Computed values

Formula & Space group & System & Method & Volume [Å³/atom] & experiment \\
\hline
tetragonal ordered Ba$_{0.5}$Sr$_{0.5}$FeO$_3$ & P4/mmm & - & r2SCAN & 11.7 & - \\
In7GaSe4S4 & P3m1 & at 0.5 GPa & HSE06+D3 & 27.3 & - \\
rhombohedral AlN & R3m & - & MACE-MPA-0 (machine-learned potential) & 10.7 & AlN (P63mc): volume 10.43 Å³/atom (diffraction) \\
tetragonal YSc$_8$ & I4/mmm & - & r2SCAN & 26.5 & - \\
Rb2ZrBr6 & Fm-3m & - & rVV10+U & 33.3 & - \\
Sc2Pt2Sn & C2/c & - & r2SCAN & 19.2 & - \\
tetragonal HfPt$_2$Au & I4/mmm & - & PET-MAD-S 1.6 (machine-learned potential) & 16.7 & - \\
Rb4Sn3Cl10 & I4/mmm & - & r²SCAN+rVV10 & 33.9 & - \\
tetragonal Cs$_2$SrH$_4$ & I4/mmm & - & r2SCAN & 26.2 & - \\
tetragonal Hf$_4$FeSi & P4/mcc & - & r2SCAN & 18.4 & - \\
KNaTa2O6 & Fm-3m & - & MACE-MPA-0 (machine-learned potential) & 12.9 & - \\
monoclinic Cs$_3$HoTm$_2$Se$_6$ & C2/m & - & r²SCAN+rVV10 & 31.1 & - \\
orthorhombic CdSn$_3$O$_4$ & Pmm2 & - & r²SCAN+rVV10 & 16.7 & - \\
tetragonal CaAl$_2$Te$_4$ & P4/nbm & - & PET-OMat-S (machine-learned potential) & 32.3 & - \\
orthorhombic PbAl$_2$O$_4$ & Ama2 & - & r2SCAN & 14.2 & volume 14.14 Å³/atom (diffraction) \\
orthorhombic YSc$_7$ & Immm & - & r2SCAN & 26.1 & - \\